Reported measurements

According to lab measurements, HgI2 (Cmc21, 12 atoms per cell, diffraction) has a unit cell volume of 489 Å³.

According to lab measurements, Sm3SiS6Cl (Pnma, Z = 8, 293 K, diffraction) has a unit cell volume of 2033 Å³.

In the laboratory, CsK2 (P63/mmc, Z = 4, diffraction) shows a unit cell volume of 1050 Å³.

In the laboratory, MgSO4 (Cmcm, 24 atoms per cell, 300 K, diffraction) shows a unit cell volume of 264.7 Å³.